r2SCAN predicts that C15 W₂Zr has a theoretical bandgap of 0.0 eV. Measurements on it find a band gap of 0 eV (a metal, no gap). r²SCAN+U gives UFr₃Cl₆ [P2₁/c] a theoretical bandgap of 2.1 eV. HSE12s predicts that SnTaSe₂ [P6̄m2] has a theoretical bandgap of 0.0 eV. r²SCAN+rVV10 predicts that MgFrP [P4/nmm] has a theoretical bandgap of 1.7 eV. WC predicts that Hg₂ZnMgS₄ [I4̄2m] has a theoretical bandgap of 0.7 eV. HSE06 gives CrBiTe₂ [R3̄m] a theoretical bandgap of 0.0 eV. HSE06 predicts that InYSe₂ [R3m] has a theoretical bandgap of 1.1 eV. rev-vdW-DF2 predicts that BiCu₃Se₄ [P4̄3m] has a theoretical bandgap of 0.0 eV. an optimally tuned hybrid with spin-orbit coupling predicts that GaPO₄ [C222₁] has a theoretical bandgap of 8.8 eV. Measurements on GaPO4 (P3121) find a band gap of 7.1 eV. HSE06 predicts that Li₂HPO₄ [Pmn2₁] has a theoretical bandgap of 7.1 eV. HSE06 predicts that Sn₄Ag₄Ce₃ [Immm] has a theoretical bandgap of 0.0 eV. PBE0 predicts that Cu2BiAlSe4 [I-42m] has a theoretical bandgap of 1.5 eV.